Calculated properties

LiFe(AsO4)(CO3) (P1); r2SCAN+U; mean Bader charge (Li): 0.92 e; mean Bader charge (Fe): 2.00 e; mean Bader charge (C): 2.43 e; mean Bader charge (As): 2.85 e; mean Bader charge (O): -1.17 e
YSc$_{4}$S$_{6}$ (Cmcm, orthorhombic); r2SCAN; magnetic moment: 0.00 μB per atom
Ba$_{2}$ErSbO$_{6}$ (Fm$\bar{3}$m, cubic); r2SCAN; bulk modulus: 149 GPa
CrPt$_{3}$ (I4/mmm, tetragonal), in the unit cell of CrAu$_{3}$; r2SCAN; density of states within about 0.2 eV of the Fermi level: 1.522 states/eV per atom; spin polarisation near the Fermi level: 50.72 %; largest spin moment on one atom: 3.578 μB; vs expt.: unstrained CrPt3 (Pm-3m): ordered moment = 2.88 μB (for Cr, polarized neutron diffraction)
K3PuF6 (P21/c); r2SCAN; electron density of states mass: 31 m_e; effective density of conduction states at 300 K: 4.3e+21 per cm³; distance to the next conduction band of its spin: 0.00 eV; distance to the conduction bottom of the other spin: 0.62 eV; hole density of states mass: 27 m_e; effective density of valence states at 300 K: 3.6e+21 per cm³
Ba$_{3}$HoInS$_{6}$ (R$\bar{3}$c, rhombohedral); r2SCAN+rVV10 shifted to the HSE06 gap; refractive index at long wavelengths: 2.33; electronic permittivity: 5.41; refractive index at 589 nm: 2.44; birefringence at long wavelengths: 0.083; birefringence at 589 nm: 0.109; Abbe number: 16
delta-Ho$_{2}$S$_{3}$; r2SCAN; formation energy: -2.40 eV per atom
W8Mo (I4/mmm); r2SCAN; resistivity times mean free path along worst axis: 9.27 ×10⁻¹⁶ Ω m²
zincite (ZnO), N–H complex ($\mathrm{N_{O}}$–$\mathrm{H_{i}}$); HSE06; metastable transition level above valence band (+3/+2): 0.51 eV; metastable transition level below conduction band (+3/+2): 2.02 eV
Ag$_{4}$InF$_{7}$ (P$\bar{1}$, triclinic); r2SCAN; strongest infrared line: 354 cm-1; strongest infrared line's intensity: 505 km/mol; total infrared intensity: 2353 km/mol; highest polar longitudinal frequency: 581 cm-1
Bi$_{2}$Se$_{3}$ (R$\bar{3}$c, rhombohedral), in the unit cell of Bi$_{2}$S$_{3}$; r2SCAN; lowest optical phonon at the zone centre (negative if imaginary): 19.93 cm⁻¹
AgBiMo$_{2}$O$_{8}$ (I$\bar{4}$, tetragonal); r2SCAN; elastic constant (C11): 136 GPa; elastic constant (C12): 81.3 GPa; elastic constant (C13): 62.3 GPa; elastic constant (C33): 121 GPa; elastic constant (C44): 24.9 GPa; elastic constant (C66): 41.8 GPa